First-principles data

At the r²SCAN level, AcRuO4Br in C2/m shows a V/N of 21.1 A^3/atom. According to PBEsol, monoclinic silver lead bromide (AgPb2Br5) in C2/c (at 0.5 GPa) has a V/N of 27.9 A^3/atom. In the lab, AgPb2Br5 (C2/c) at ambient pressure shows a volume of 29.22 Å³/atom (diffraction). At the HSE06 level, triclinic gadolinium nickel titanium oxide (Gd7Ni8TiO16) in P-1 shows a V/N of 15.1 A^3/atom. At the optB88-vdW level, cubic intermetallic TaRuFeAl in F-43m shows a V/N of 13.9 A^3/atom. According to rev-vdW-DF2, Ge2SeS in Pmc21 has a V/N of 22.2 A^3/atom. At the r2SCAN+rVV10 level, monoclinic AgCu2O4Sb in C2/c shows a V/N of 13.5 A^3/atom. At the PET-OMat-S (machine-learned potential) level, tetragonal titanium zinc antimonide (TiZnSb) in P4/nmm shows a V/N of 19.7 A^3/atom. At the r²SCAN level, orthorhombic titanium iron silicide (Ti3Fe4Si4) in Immm shows a V/N of 13.3 A^3/atom. According to PBEsol, tetragonal intermetallic CoCuAl in I4mm (-0.75% uniaxial strain along [100]) has a V/N of 11.6 A^3/atom. According to r2SCAN+rVV10, orthorhombic iridium(III) sulfide (Ir2S3) in Pbcn has a V/N of 15.7 A^3/atom. According to r2SCAN+U+rVV10, CsAgFe2Br8 in P-3 has a V/N of 31.4 A^3/atom. According to r²SCAN, protoenstatite (magnesium metasilicate) has a V/N of 10.8 A^3/atom. Experiment gives MgSiO3 (Pbcn) a volume of 10.76 Å³/atom (298 K, diffraction). According to PBEsol, Ti2Rh8ZnIn3Ga2 in I4/mmm has a V/N of 14.6 A^3/atom. At the MACE-MPA-0 (machine-learned potential) level, wurtz-stannite AgCd2GaS4 shows a V/N of 24.3 A^3/atom. Measurements on AgCd2GaS4 (Pmn21) find a volume of 23.30 Å³/atom (293 K, diffraction). According to r²SCAN, tetragonal strontium manganese silver phosphide (SrMnAgP) in P4/nmm has a V/N of 22.1 A^3/atom. According to r²SCAN, orthorhombic LaNNi2P in Cmcm has a V/N of 13.7 A^3/atom. According to MS2, hexagonal lithium vanadium telluride (LiVTe2) in P63/mmc has a V/N of 21.0 A^3/atom. According to r²SCAN, CaAu2Al4 in Pnma has a V/N of 18.5 A^3/atom. According to r2SCAN+D3(BJ), rhombohedral zinc indium aluminum sulfide (Zn3InAlS6) in R3m has a V/N of 20.0 A^3/atom. At the r²SCAN level, orthorhombic lanthanum bismuth selenide (La5Bi4Se) in Immm shows a V/N of 35.3 A^3/atom. According to r²SCAN, a randomly mixed alloy of Hf0.875Zr0.125SiO4 in I41/amd has a V/N of 10.8 A^3/atom. According to r²SCAN, Sr4Ag7Se8 in P3m1 has a V/N of 25.8 A^3/atom. According to r2SCAN+U+rVV10, hexagonal BrINi in P63mc has a V/N of 26.7 A^3/atom. According to PET-OMat-S (machine-learned potential), tetragonal intermetallic Nb3Mn in P4/nmm (remark: not the ground state) has a V/N of 16.8 A^3/atom. According to HSE06, tetragonal GaNiPdSiSr in P4/nmm (1 + 1 superlattice) has a V/N of 18.1 A^3/atom. According to r2SCAN+rVV10, trigonal potassium magnesium indium chloride (KMgInCl6) in P-31c has a V/N of 27.4 A^3/atom. According to r²SCAN, Ir2MoO6 in P42/mnm has a V/N of 10.9 A^3/atom. At the r²SCAN level, tetragonal GeNi5P in P4/mmm shows a V/N of 11.3 A^3/atom. According to MACE-MPA-0 (machine-learned potential), BaSnN in P42/mmc has a V/N of 24.5 A^3/atom. At the HISS level, tetragonal Al3CuP2Te2 in P-4m2 shows a V/N of 23.6 A^3/atom. At the HSE06 level, RbKTl2Br2Cl2 in P2/m shows a V/N of 37.1 A^3/atom. At the HSE06 level, tetragonal intermetallic ZrNb2W3 in P4/mmm shows a V/N of 17.3 A^3/atom.